{"compound": "TaPt3", "space_group": "P21/m", "method": "r2SCAN", "wavelength (dip in reflectance) [nm]": 560, "reflectance (dip in reflectance) [%]": 51}
{"compound": "hafnium diselenide", "space_group": "Pca2_1", "experiment": "HfSe2 (CdI2-type layered hexagonal, P-3m1): band gap = 1.22 eV (single crystal, 300 K, optical absorption)", "method": "HSE06", "computed band gap [eV]": 1.52}
{"compound": "Pb3MgTa2O9", "space_group": "P-3m1", "method": "r2SCAN", "electrons per atom (filled shells, Pb 6s)": 1.9, "band centre from the valence band top (filled shells, Pb 6s) [eV]": -5.75, "electrons per atom (filled shells, Pb 6p)": 0.8, "band centre from the valence band top (filled shells, Pb 6p) [eV]": -3.18, "electrons per atom (filled shells, Ta 5d)": 2.4, "band centre from the valence band top (filled shells, Ta 5d) [eV]": -3.84}
{"compound": "Ra3CoNb2O9", "space_group": "P-3m1", "method": "r²SCAN+U", "net moment [μB per atom]": 0.00}
{"compound": "MoSeTe", "space_group": "Pnnm", "system": "sheet, 1-layer", "method": "HSE06+BSE", "binding energy of the lowest direct exciton [eV]": 0.446, "energy of the lowest bright exciton [eV]": 1.391}
{"compound": "LaCoGe2", "space_group": "Cmcm", "method": "r2SCAN", "rms displacement at 298 K (Ge, a) [Å]": 0.096, "rms displacement at 298 K (Ge, b) [Å]": 0.077, "rms displacement at 298 K (Ge, c) [Å]": 0.080}
{"compound": "Li2(OH)I", "space_group": "Pnma", "system": "O vacancy", "method": "HSE06", "remark": "further charges may be stable", "transition level above valence band (+2/0) [eV]": 1.32, "transition level below conduction band (+2/0) [eV]": 4.13}
{"compound": "Cs2HfGe3O9", "space_group": "P6_3/m", "method": "r2SCAN", "energy above hull [meV/atom]": 0.0, "cohesive energy [eV/atom]": 5.34, "density [g/cm³]": 5.35, "formation energy with spin-orbit coupling [eV/atom]": -2.342}
{"compound": "PrAu2In4", "space_group": "Pnma", "method": "r2SCAN", "states at the Fermi level [per eV per atom]": 0.28}
{"compound": "Mg2Cd2HgTe5", "space_group": "R3m", "system": "(0001) biaxial strain, ε∥ = -3.6%, ε⊥ = 0", "method": "r2SCAN", "lowest optical phonon at the zone centre (negative if imaginary) [cm⁻¹]": 15.17}
{"compound": "CaCuScS3", "space_group": "Pnma", "method": "r2SCAN", "mean Bader basin volume (Ca) [Å³]": 13.9, "mean Bader basin volume (Cu) [Å³]": 12.6, "mean Bader basin volume (Sc) [Å³]": 10.1, "mean Bader basin volume (S) [Å³]": 26.3}
{"compound": "In2SbAl2P5", "space_group": "I-4m2", "system": "using the In2GaAl2P5 cell parameters", "method": "r2SCAN", "density of states within about 0.2 eV of the Fermi level [states/eV per atom]": 0.219}
{"compound": "tungsten sulfoselenide", "space_group": "P-6m2", "system": "W vacancy (V_W), 1d (1/3, 2/3, z) with z = 0.5", "method": "r²SCAN+rVV10 with HSE06 band edges", "zero phonon line (hole capture at charge -1) [eV]": 0.78, "relaxation energy (hole capture at charge -1) [eV]": 0.07, "emission peak if radiative (hole capture at charge -1) [eV]": 0.71, "emission width at 300 K (hole capture at charge -1) [eV]": 0.15}
{"compound": "KBaNbMoO6", "space_group": "I4_122", "method": "r2SCAN", "largest atomic moment [μB]": 0.76, "magnetisation [T]": 0.00, "size of the spin polarisation at Fermi level [%]": 0.00, "lead of parallel spins over the best other order [meV per magnetic atom]": -49}
{"compound": "CdInGaSe2Te2", "space_group": "C2", "system": "+1.2% uniaxial strain along [001]", "method": "AM05", "energy relative to the unstrained cell [meV/atom]": 0.333, "uniaxial stress, positive in tension [GPa]": 0.337}
{"compound": "LiTl2CuTe2", "space_group": "Ibam", "method": "r²SCAN+rVV10", "electron mass (along b) [m_e]": 0.17, "electron mass (along c) [m_e]": 0.21, "electron mass (along a) [m_e]": 0.36}
{"compound": "TcAs4", "space_group": "P-1", "method": "HSE06", "volume [Å³ per atom]": 19.1}
{"compound": "SrCuZnF6", "space_group": "C2", "method": "r²SCAN+U", "mean Bader basin volume (Sr) [Å³]": 17.7, "mean Bader basin volume (Cu) [Å³]": 8.7, "mean Bader basin volume (Zn) [Å³]": 8.5, "mean Bader basin volume (F) [Å³]": 15.3}
{"compound": "orthorhombic nickel germanide", "space_group": "Pnma", "method": "r²SCAN+SOC", "density of states within about 0.2 eV of the Fermi level [states/eV per atom]": 0.298}
{"compound": "Cd5(BO3)3Cl", "space_group": "Cm", "method": "r2SCAN", "largest shear thickness coupling k2 [%]": 12.5, "largest clamped film e31f [C/m²]": 1.63, "largest harvesting figure [GPa]": 20.2}
{"compound": "Mn2NbV3(PO4)6", "space_group": "P1", "method": "r²SCAN+U", "elastic constant (C45) [GPa]": 2.6, "elastic constant (C46) [GPa]": 2.2, "elastic constant (C56) [GPa]": 2.7}
{"compound": "Sc5Au2In4", "space_group": "Pbam", "method": "r2SCAN", "net moment [μB per atom]": 0.00}
{"compound": "Ni4Mo4O17(O2)", "space_group": "P1", "method": "r²SCAN+U", "shear modulus [GPa]": 25.1, "Young's modulus [GPa]": 64.7, "Poisson ratio": 0.29, "density [g/cm³]": 3.76, "hydrostatic bulk modulus [GPa]": 48.6, "universal anisotropy index": 1.6}
{"compound": "Ag2Br4Cl", "space_group": "C2/m", "method": "r²SCAN+rVV10", "colour CIELAB (L*)": 55, "colour CIELAB (a*)": -2, "colour CIELAB (b*)": 0.00, "colour CIELAB (C*)": 2}